Simulation summary

Calculations on monoclinic Ag4SeS in P21/m with HSE06 yield a volume of 23.5 Å³ per atom.
With PBE, we obtain for rhombohedral Eu2VBr6 in R-3 a volume of 37.0 Å³ per atom.
In the lab, unstrained PbFCl (P4/nmm) shows a volume of 20.32 Å³/atom (diffraction). Calculations on matlockite (PbFCl) in P4/nmm (-2.25% biaxial strain in the (001) plane) with LDA yield a volume of 18.9 Å³ per atom.
With r²SCAN+D4, we obtain for Hg3BrF5 in Cm a volume of 16.9 Å³ per atom.
Experiment gives LaOI (P4/nmm) a volume of 26.12 Å³/atom (diffraction). Calculations on tetragonal LaOI in P4/nmm with LDA yield a volume of 25.1 Å³ per atom.
Calculations on rhombohedral AlBNAs in R3m (+2.4% biaxial strain in the (10-10) plane) with LAK yield a volume of 13.1 Å³ per atom.
Calculations on orthorhombic BaZrO2F2 in Cmc21 with r2SCAN yield a volume of 15.9 Å³ per atom.
When unstrained Mg2Si (Fm-3m) is measured, the volume is 21.34 Å³/atom (diffraction). Calculations on cubic Mg2Si in Fm-3m (-0.5% biaxial strain in the (110) plane) with r2SCAN yield a volume of 20.9 Å³ per atom.
Calculations on hexagonal Na2SeO in P-6m2 (at 5 GPa) with PET-MAD-S 1.6 (machine-learned potential) yield a volume of 16.5 Å³ per atom.
Calculations on TlGaO2 in R32 with r2SCAN yield a volume of 15.6 Å³ per atom.
With r²SCAN+rVV10, we obtain for orthorhombic KSiN2H in Cmce a volume of 12.1 Å³ per atom.
With r2SCAN, we obtain for trigonal NaAgTiF6 in P-31c a volume of 14.0 Å³ per atom.
Calculations on Ca2Co3O8 in P-1 with r²SCAN+U+rVV10 yield a volume of 11.0 Å³ per atom.
With PBE, we obtain for hexagonal ErRuSn in P-62m a volume of 20.8 Å³ per atom.
With r²SCAN+rVV10, we obtain for Cs2InSbCl6 in Fm-3m a volume of 33.9 Å³ per atom.
When WS2 (P63/mmc) is measured, the volume is 17.68 Å³/atom (diffraction). With rev-vdW-DF2, we obtain for 2H-WS2 a volume of 18.0 Å³ per atom.